Benchmark for Ca3Fe2Si3O12 (Ia-3d)

Néel temperature. Calculations give 12 K with r²SCAN+U. In the lab it is 11.5 K (andradite).

Volume. Calculations give 10.88 Å³/atom with r²SCAN+rVV10, 11.23 Å³/atom with B3LYP, 11.1 Å³/atom with revPBE+D3, 10.73 Å³/atom with HSE06+D3, 10.97 Å³/atom with PBE0, 11 Å³/atom with AM05, 11.08 Å³/atom with revTPSS, 10.96 Å³/atom with r²SCAN, 11.69 Å³/atom with RPBE, 11.32 Å³/atom with PBE, 10.54 Å³/atom with LDA, 10.99 Å³/atom with HSE06, 10.92 Å³/atom with PBEsol and 11.12 Å³/atom with LAK. Experiment gives 10.96 Å³/atom (diffraction), 10.94 Å³/atom (100 K, diffraction), 10.97 Å³/atom (293 K, diffraction) and 10.96 Å³/atom (diffraction).

Debye temperature. Calculations give 712 K with r²SCAN+U. In the lab it is 721 K (from elastic constants, measured elastic constants).

Bulk modulus. Calculations give 140 GPa with PBEsol, Reuss's bound at 300 K, on the crystal relaxed again in that, 154 GPa with PBE0, 146 GPa with vdW-DF-cx, 161 GPa with LDA, 157 GPa with r²SCAN+D4, 147 GPa with PBEsol, 158 GPa with r²SCAN+D3, 155 GPa with r²SCAN, 135 GPa with PBE, 165 GPa with r²SCAN0, 131 GPa with PET-OMat, Reuss's bound at 300 K, on a structure that the potential relaxed and DFT didn't, 144 GPa with rev-vdW-DF2, 160 GPa with r²SCAN+U+rVV10 and 153 GPa with HSE06. Measurements give 157 GPa (andradite garnet, adiabatic) and 158.8 GPa (andradite, 298 K).

Longitudinal speed of sound. Calculations give 8.42 km/s with r²SCAN+U. Measurements give 8.51 km/s (andradite (garnet)).